With r2SCAN, we obtain for KAu2Sn (Pnma) a B0 of 47 GPa. Calculations on CaZn3(CO3)4 (R32) with r2SCAN yield a B0 of 122 GPa. With LDA, we obtain for CaSnI4 (C2/m) a B0 of 17 GPa. With r2SCAN, we obtain for WMnB (Cmcm) a B0 of 196 GPa. Calculations on CaMgPdGe2 (I-4m2) with r2SCAN yield a B0 of 78 GPa. Calculations on RbReCl6 (R-3) with PBEsol yield a B0 of 11 GPa. With r2SCAN+rVV10, we obtain for Ba2SnSe2S2 (P21/m) a B0 of 33 GPa. With r2SCAN, we obtain for Y4ZnSeS2 (P2/m) a B0 of 78 GPa. Calculations on Sc5Al3 (P4/mmm) with r2SCAN yield a B0 of 74 GPa. Calculations on BaAgSn3 (I4mm) with r2SCAN yield a B0 of 49 GPa. Calculations on GaTe (R-3m) with r2SCAN+rVV10 yield a B0 of 26 GPa. When GaTe (C2/m) is measured, the bulk modulus is 30 GPa (lattice constants under pressure). With PET-OMat-S (machine-learned potential), we obtain for BaCuIn (C2/m) a B0 of 32 GPa.